[DFT (r2SCAN)] Y3Ag3TiS8 (R-3m): elastic stiffness C11 = 125 GPa, elastic stiffness C12 = 43.3 GPa, elastic stiffness C13 = 42.9 GPa, elastic stiffness C33 = 74.0 GPa, elastic stiffness C44 = 3.4 GPa, elastic stiffness C14 = -0.3 GPa
[DFT (r2SCAN)] CuAl5S8 (F-43m): maximum longitudinal piezoelectric stress coefficient = 0.06 C/m², longitudinal piezoelectric d constant maximised over direction = 0.5 pC/N, highest shear-mode piezoelectric charge coefficient = 0.8 pC/N, magnitude of the piezoelectric charge constant under hydrostatic pressure = 0.0 pC/N, effective g_33 along the optimum direction = 4.8 mV m/N, largest squared thickness coupling factor = 0.0 %
[r2SCAN+D3(BJ)-ATM+SOC] Cu2CdSiS3Se (Cm), Te atom occupying a S lattice site (site 1 of 2), 1 in 12: energy of substitution = 1.36 eV
[r2SCAN+rVV10] KMnVF6 (P312), (11-20) surface, 5.5 Å film: maximum spin magnetic moment on a single atom = 4.164 μ_B
[DFT (r2SCAN)] MgInAlO4 (P4122), at 600 K: frequency ω at which the normalized cumulative κ_L reaches 50% = 75 cm-1, frequency ω at which the normalized cumulative κ_L reaches 90% = 219 cm-1
[r2SCAN+rVV10] Cu2CdGeTe3Se (Cm): elastic stiffness C46 = -0.3 GPa
[r2SCAN+rVV10 shifted to the HSE06 gap] C6H18Cl4P2Re (P21/c): 589 nm refractive index along an indicatrix axis inclined at 48° to a = 1.85, refractive index n_b at 589 nm = 1.86, 589 nm refractive index for polarization 37° off the c-axis = 1.89
[DFT (r2SCAN)] ThGeSe (I4/mmm), (103) facet, terminated by half a plane of Ge over Se: workfunction = 4.11 eV
[DFT (r2SCAN)] MnNiRh2 (I-4m2): net magnetic moment μ = 0.00 μB per atom
[DFT (r2SCAN)] Ir2FeGa (P4/mmm): ħω_p = 4.99 eV, v_F,rms = 6.99 ×10⁵ m/s, ρ·λ = 15.6 ×10⁻¹⁶ Ω m², min. plasma freq. = 4.08 eV, maximum plasma frequency = 5.39 eV, resistivity–mean free path product along the best axis = 12.9 ×10⁻¹⁶ Ω m²
[DFT (r2SCAN)] Ca3IrN3 (Cmcm): Fermi-level DOS projected onto Ca 3d orbitals (per eV per Ca atom) = 0.31, Fermi-level DOS projected onto Ir 5d orbitals (per eV per Ir atom) = 0.73, Fermi-level DOS projected onto N 2p orbitals (per eV per N atom) = 0.32
[DFT (r2SCAN)] Gd2HgPb3 (Cmmm): gadolinium 5d occupation number per atom = 2.3, E_F-referenced center of mass of the occupied Gd 5d partial DOS = -2.09 eV, gadolinium 4f occupation number per atom = 7.0, E_F-referenced center of mass of the occupied Gd 4f partial DOS = -5.81 eV, mercury 5d occupation number per atom = 9.9, E_F-referenced center of mass of the occupied Hg 5d partial DOS = -7.49 eV
[vdW-DF3-opt1] H2InCl5 (P1): computed band gap = 3.26 eV
[DFT (r2SCAN)] Rb2ZrCl2Br4 (C2/m): mean clamped-ion dielectric constant = 3.153, isotropically averaged refractive index n(λ → ∞) = 1.776
[DFT (r2SCAN)] BaPd5Sb2 (Immm), 121Sb Mössbauer resonance: Sb Mössbauer shift δ (w.r.t. InSb) = 1.47 mm/s, Mössbauer quadrupole coupling of antimony = 8.19 mm/s, principal component of the electric field gradient at the antimony site = -18.7 ×10²¹ V/m², Sb quadrupolar asymmetry parameter η_Q = 0.84
[DFT (r2SCAN)] YNi6Ga4 (P-6m2): bulk resistivity times mean free path along the axis where the product is largest = 14.9 ×10⁻¹⁶ Ω m²
[r2SCAN+rVV10] SrThAs2 (R-3m): avg. Bader charge (Sr) = 1.43 e, avg. Bader charge (Th) = 2.03 e, avg. Bader charge (As) = -1.73 e
[HSE06+D3] zinc-blende GeSi (F-43m): E_f = 0.02 eV per atom
[DFT (r2SCAN)] Ca2Ir2Sn (Immm): rigidity modulus = 41.5 GPa, Young's modulus E = 109 GPa, Poisson's ratio = 0.31, ρ = 8.74 g/cm3, bulk modulus = 89.2 GPa, universal elastic anisotropy index = 1.0
[r2SCAN+U+rVV10] NaFe2Cl8 (C2/m): mean Na Bader volume = 9.2 Å³, mean Fe Bader volume = 11.2 Å³, mean Cl Bader volume = 34.0 Å³
[HISS] NbPd2Al3 (P4/mmm), Hf atom occupying a Nb lattice site, 1 in 4: electronic DOS in a window of about ±0.4 eV centered on the Fermi energy = 0.279 states/eV per atom
[r2SCAN+U] NiPtGeO6 (P-31c): mean phonon frequency = 390 cm-1, Debye temperature θ_D from the average phonon frequency = 749 K, maximum phonon gap = 61 cm-1, vibrational zero-point energy = 72.6 meV per atom, constant-volume specific heat capacity at 298 K = 0.389 J/(g K)
[Meep, on r2SCAN with the gap of HSE06] CdZnI4 (I-4), gap: HSE06, wavelength: 193, period: 100, width: 30, height: 150: WGP ER (λ = 193 nm) = 26.6 dB, pass-axis transmittance of the wire grid at 193 nm = 31 %
[DFT-PBEsol] TaV2Ge6 (C222), (001) facet, 19.8 Å film: electronic DOS in a window of about ±0.2 eV centered on the Fermi energy = 0.611 states/eV per atom, spin polarisation in the vicinity of the Fermi level = -4.37 %, maximum spin magnetic moment on a single atom = 1.172 μ_B
[r2SCAN+rVV10] RhSb3S8 (R-3m): phonon free energy at 50 K = 36 meV per atom, phonon free energy at 100 K = 33 meV per atom, phonon free energy at 200 K = 16 meV per atom, phonon free energy at 298 K = -10 meV per atom, phonon free energy at 600 K = -135 meV per atom, phonon free energy at 1000 K = -358 meV per atom
[r2SCAN + spin-orbit coupling] RbPt2S3 (R-3m), free holes (remark: The undoped crystal's own electrons and holes change the coefficient by 10 μV/K or more up to 10¹⁸ per cm³ at 900 K, and the second set's often at heavier doping and lower temperature too. Those values hang on the gap, and on giving electrons and holes the same relaxation time. r2SCAN usually makes a gap too narrow. HSE06 gives these bands a gap of 2.07 eV): thermoelectric power at 900 K and a carrier density of 1e+18 cm⁻³ = 590 μV K⁻¹, thermoelectric power at 900 K and a carrier density of 1e+19 cm⁻³ = 608 μV K⁻¹, thermoelectric power at 900 K and a carrier density of 1e+20 cm⁻³ = 412 μV K⁻¹, thermoelectric power at 900 K and a carrier density of 1e+21 cm⁻³ = 218 μV K⁻¹
[DFT (r2SCAN)] Zr5NbRu6 (Immm): volume = 17.0 Å³ per atom
[r2SCAN+D4, Reuss's bound, as under hydrostatic pressure] titanite-type CaSi2O5 (C2/c): incompressibility = 177 GPa [expt.: bulk modulus = 178.2 GPa (single crystal, single-crystal X-ray diffraction to 5.9 GPa)]
[DFT (r2SCAN)] CdGa4As4Se (R3m), at 600 K: lattice thermal conductivity κ_L of an individual 100 nm crystallite along the a axis = 4.6 W/mK, intragranular κ_lat along the b axis (grain size 100 nm) = 4.6 W/mK, lattice contribution to the thermal conductivity along c within one grain of size 100 nm = 1.4 W/mK
[r2SCAN+rVV10] P6/mmm ThNi2(0001) on P4/nmm LaOF(101): smallest cross-interface atomic separation = 1.88 Å, dipole-induced potential shift at the interface = 1.29 eV
[DFT (r2SCAN)] CuGa3Sb2Se2 (P-4m2): ρ = 5.527 g/cm3, mean NN distance = 2.523 Å, lattice constant a = 4.187 Å, c = 11.55 Å, mean distance d_avg of the 4 nearest atoms from the Sb site = 2.615 Å
[r2SCAN+rVV10] amorphous Sn62Al38 oxide (remark: a learned potential made the glass): mass density = 5.62 g/cm3